potassium mercury bromide (KHgBr) (space group P4/nmm) / HSE06 hybrid DFT / calculated E_g: 0.0 eV
strontium nickel fluoride (SrNiF₆) (space group R3̄m), (112̄0) surface plane, thickness t = 3.6 Å / HSE06 hybrid DFT / calculated E_g: 4.4 eV
magnesium rhodium palladium germanide (Mg₄RhPdGe₂) (space group P6̄m2) / r2SCAN meta-GGA / calculated E_g: 0.0 eV
strontium iron oxide (Sr₂Fe₃O₅) (space group Cmmm), lattice parameters set to Sr₂Cu₃O₅ values / HSE06 hybrid DFT (remark: doubtful: it relaxed to a cell whose proportions differ from the given one's by over 8%) / calculated E_g: 0.8 eV
cobalt nickel magnesium carbide (Co₂NiMgC) (space group P4/mmm) / r2SCAN meta-GGA / calculated E_g: 0.0 eV
potassium strontium rhenium hydride (KSrReH₉) (space group Pnma) / HSE06 hybrid DFT / calculated E_g: 0.0 eV
Ca₂MgIn₆ intermetallic (space group P3̄m1), (101̄0) surface plane, thickness t = 11.1 Å / GGA-PBEsol / calculated E_g: 0.0 eV
Na2Hg2PoO6 (space group C2/m) / r2SCAN meta-GGA / calculated E_g: 1.8 eV
Ca₂Ba₂P₂O (space group I4/mmm) / HSE06 hybrid DFT / calculated E_g: 1.1 eV
bismuth cobalt vanadium oxide (BiCoVO₅) (space group P1̄) / r2SCAN+U / calculated E_g: 2.7 eV
zirconium germanide (ZrGe₂) (space group P6₂22), lattice parameters set to TiGe₂ values / DFT-LDA / calculated E_g: 0.0 eV; vs measured: unstrained ZrGe2 (oC12 (ZrSi2), Cmcm): band gap 0 eV (a metal, no gap)
ErZrCo₂ intermetallic (space group Fm3̄m), under biaxial strain of -1.5% in the (110) plane / HISS / calculated E_g: 0.0 eV
cadmium magnesium zinc sulfide (Cd₂MgZn₃S₆) (space group P1) / HSE06 hybrid DFT / calculated E_g: 3.0 eV
Sr2CuO3 (space group Immm), -2% uniaxial strain along [001] / r2SCAN meta-GGA / calculated E_g: 0.0 eV; vs measured: unstrained Sr2CuO3 (single-chain cuprate, Immm): band gap 1.5 eV
Al₄ZnAs₄S (space group R3m) / Hartree-Fock / calculated E_g: 7.7 eV
Pd8Te (space group I4/mmm), +1% uniaxial strain along [001] / HSE06 hybrid DFT / calculated E_g: 0.0 eV
calcite-type FeBO₃ / HSE06 hybrid DFT / calculated E_g: 3.7 eV
MnZnTeO₆ (space group P3̄1c) / r2SCAN+U / calculated E_g: 2.5 eV
indium bismuth tantalum oxide (InBiTa₂O₈) (space group I4̄) / HSE06 hybrid DFT / calculated E_g: 3.1 eV
In7GaSb8 (space group P-4m2), -0.8% uniaxial strain along [110] / r2SCAN meta-GGA / calculated E_g: 0.0 eV
PdNiAgSn (space group I-4m2) / mBEEF / calculated E_g: 0.0 eV
Er₂Ba₃O₅F₂ (space group I4/mmm) / HSE06 hybrid DFT (remark: 4f levels left out) / calculated E_g: 5.2 eV
SrZn₂Pd₃ intermetallic (space group P6/mmm) / r2SCAN+SOC / calculated E_g: 0.0 eV
YPt2Cu (space group P4/mmm) / r2SCAN meta-GGA / calculated E_g: 0.0 eV